Calculated properties

Formula	Symmetry	System	Functional	Volume at 300 K by SCPH in a learned potential [Å³ per atom]	Vibrational entropy at 300 K by SCPH in a learned potential [J/(mol K)]	measured
B8 AlP	-	temperature: 300	PET-OMAD, anharmonic (SCPH), at 300 K, on a structure that the potential relaxed and DFT didn't	16.13	48.2	AlP (zinc blende, F-43m): standard entropy 47 J/(mol K) (298 K)
Rh₇Ti₄Si₆	Im3̄m	temperature: 300	PET-MAD, anharmonic (SCPH), at 300 K, on a structure that the potential relaxed and DFT didn't	14.18	464	-
wolframite InTaO4	P2/c	temperature: 300	PET-OMAD, anharmonic (SCPH), at 300 K, on a structure that the potential relaxed and DFT didn't	12.17	118.8	volume 11.98 Å³/atom (diffraction)
IrRhTl₂S₄	P3̄m1	temperature: 300	PET-OMAD, anharmonic (SCPH), at 300 K, on a structure that the potential relaxed and DFT didn't	19.98	287.2	-
Ni₂ScB₂C	I4/mmm	temperature: 300	PET-MAD, anharmonic (SCPH), at 300 K, on a structure that the potential relaxed and DFT didn't	10.11	104.4	-